{"formula": "SnGdN", "sg": "P4/nmm", "case": "at 0.5 GPa", "xc": "HSEsol", "cell volume per atom [Å³/atom]": 21.8}
{"formula": "NiAs-type SnCu", "sg": "P63/mmc", "xc": "r2SCAN meta-GGA", "cell volume per atom [Å³/atom]": 18.6, "measured": "volume 19.33 Å³/atom (diffraction)"}
{"formula": "K2Li4AsSb", "sg": "Pmm2", "xc": "PET-MAD-S 1.6 (machine-learned potential)", "cell volume per atom [Å³/atom]": 25.1}
{"formula": "BaPbF4", "sg": "P4/mmm", "xc": "r2SCAN meta-GGA", "cell volume per atom [Å³/atom]": 18.5}
{"formula": "Al2Rh2Y", "sg": "P4/nmm", "xc": "r2SCAN meta-GGA", "cell volume per atom [Å³/atom]": 17.7}
{"formula": "EuKSiS4", "sg": "P2_1", "xc": "r2SCAN meta-GGA", "cell volume per atom [Å³/atom]": 25.9, "measured": "volume 24.64 Å³/atom (170 K, diffraction)"}
{"formula": "C9H25IN3NaO", "sg": "C2/m", "xc": "r²SCAN+rVV10", "cell volume per atom [Å³/atom]": 9.2}
{"formula": "Ba3As2", "sg": "P-3m1", "xc": "r2SCAN meta-GGA", "cell volume per atom [Å³/atom]": 38.6}